We ran BLYP on lead titanate (PbTiO₃) [C2/m, no. 12] and found that its volume per atom is 15.0 Å³/atom. In the lab, PbTiO3 (P4mm) shows a volume of 12.62 Å³/atom (298 K, diffraction).

When LaRuIn4 [Pmma] is calculated with DFT (r2SCAN), the volume per atom is 23.6 Å³/atom.

We ran r2SCAN + spin-orbit coupling on electron carriers in AuLaO [P4/nmm, no. 129] (remark: The undoped crystal's own electrons and holes change the coefficient by 10 μV/K or more up to 10¹⁹ per cm³ at 600 K and up to 10¹⁹ at 900 K, and the second set's often at heavier doping and lower temperature too. Those values hang on the gap, and on giving electrons and holes the same relaxation time. r2SCAN usually makes a gap too narrow. HSE06 gives these bands a gap of 0.34 eV) and found that its Seebeck coefficient S at T = 300 K and doping concentration 1e+18 cm⁻³ is -540 μV K⁻¹, its Seebeck coefficient S at T = 300 K and doping concentration 1e+19 cm⁻³ is -341 μV K⁻¹, its Seebeck coefficient S at T = 300 K and doping concentration 1e+20 cm⁻³ is -143 μV K⁻¹ and its Seebeck coefficient S at T = 300 K and doping concentration 1e+21 cm⁻³ is -18 μV K⁻¹.

We ran DFT (r2SCAN) on La2Pt4AgGa3 [P-4m2] and found that its average QTAIM atomic volume of La is 20.9 Å³, its average QTAIM atomic volume of Pt is 23.5 Å³, its average QTAIM atomic volume of Ag is 18.6 Å³ and its average QTAIM atomic volume of Ga is 14.4 Å³.

When C₁₀H₁₈O₁₀Sr [P1̄, no. 2] is calculated with r2SCAN+rVV10, the EFG V_zz (Sr) is -4.09 ×10²¹ V/m², the asymmetry parameter η of the Sr EFG tensor is 0.46, the magnitude of the Sr quadrupole coupling constant is 30.1 MHz and the highest Sr NQR frequency is 4.94 MHz.

We ran DFT (r2SCAN) on In₇ZnAg₄ [P3̄m1, no. 164] and found that its ΔE_f is 0.02 eV/atom.

We ran DFT (PBEsol) on WRb₂F₄Cl₂ [C2/m, no. 12] and found that its ΔE_f is -2.18 eV/atom.

When KPu2F6 [I4/mmm] is calculated with DFT (r2SCAN), the absolute value of the spin moment μ_S at the Pu site (SOC included) is 4.65 Bohr magnetons.